| crystal | symmetry | expt. | functional | result |
|---|---|---|---|---|
| ZnLaAsN | P63mc | - | DFT-r2SCAN | local magnetic moment on As 0.07 μ_B; local magnetic moment on N 0.16 μ_B |
| SnCoFe2 | F-43m | - | DFT-r2SCAN | local magnetic moment on Co 1.44 μ_B; local magnetic moment on Sn -0.05 μ_B |
| UPa3Rb4O12 | Im-3m | - | DFT-r2SCAN | local magnetic moment on U 0.91 μ_B |
| PuMg2As2 | P-3m1 | - | DFT-r2SCAN | local magnetic moment on Pu 5.28 μ_B; local magnetic moment on As -0.04 μ_B |
| UPd2S4 | I41/a | - | DFT-r2SCAN | local magnetic moment on U 1.96 μ_B; local magnetic moment on S -0.03 μ_B |
| lithium chromium pyrophosphate | P21 | - | r2SCAN+U | local magnetic moment on Cr 2.43 μ_B |
| Pd5Ni4 | Immm | - | DFT-r2SCAN | local magnetic moment on Ni 1.05 μ_B |
| GdLiBr4 | I41/a | - | r2SCAN+rVV10 | local magnetic moment on Gd 6.99 μ_B |
| Cu2AsF6 | C2/c | - | r2SCAN+U+rVV10 | local magnetic moment on Cu 0.42 μ_B |
| Fe5ZnO8 | F-43m | - | DFT-r2SCAN | local magnetic moment on Zn 0.04 μ_B |
| Ir4CoV5 | P4/mmm | - | DFT-r2SCAN | local magnetic moment on Co 1.54 μ_B |
| PuNaO3 | Pnma | - | DFT-r2SCAN | local magnetic moment on Pu 2.75 μ_B |
| NbScGe | P4/nmm | - | DFT-r2SCAN | local magnetic moment on Sc 0.27 μ_B; local magnetic moment on Nb 0.09 μ_B |
| Al2Ir2CoFeV2 | P-4m2 | - | DFT-r2SCAN | local magnetic moment on V 0.52 μ_B; local magnetic moment on Fe -2.31 μ_B; local magnetic moment on Co 1.62 μ_B |
| Ca3CuRhO6 | C2/c | - | DFT-r2SCAN | local magnetic moment on Cu 0.58 μ_B; local magnetic moment on Rh -0.47 μ_B |
| NpAgRbS3 | Cmcm | - | r2SCAN+rVV10 | local magnetic moment on Np 2.99 μ_B |
| UNaBrCl4 | C2/m | - | r2SCAN+U | local magnetic moment on U 1.86 μ_B |
| Li2CuCdCl6 | C2/c | - | r2SCAN+U | local magnetic moment on Cu 0.64 μ_B |
| V3MoCr4 | Pmmm | - | DFT-r2SCAN | local magnetic moment on Mo -0.66 μ_B |
| BaCo12B6 | R-3m | - | DFT-r2SCAN | local magnetic moment on Ba -0.06 μ_B; local magnetic moment on B -0.08 μ_B |
| PtRuMn6 | P4/mmm | - | DFT-r2SCAN | local magnetic moment on Ru 0.20 μ_B; local magnetic moment on Pt 0.13 μ_B |
| WSe6ICl6 | P-1 | - | r2SCAN+U+rVV10 | local magnetic moment on W 0.64 μ_B |
| Mn2C | Pbcn | - | DFT-r2SCAN | local magnetic moment on Mn 2.56 μ_B; local magnetic moment on C -0.27 μ_B |
| alpha-manganese arsenide | - | ordered moment = 3.3 μB (for Mn, 4 K, neutron diffraction), ordered moment = 0.23 μB (NiAs type, for As, induced, antiparallel to Mn moment, neutron diffraction) | DFT-r2SCAN | local magnetic moment on Mn 3.73 μ_B; local magnetic moment on As -0.17 μ_B |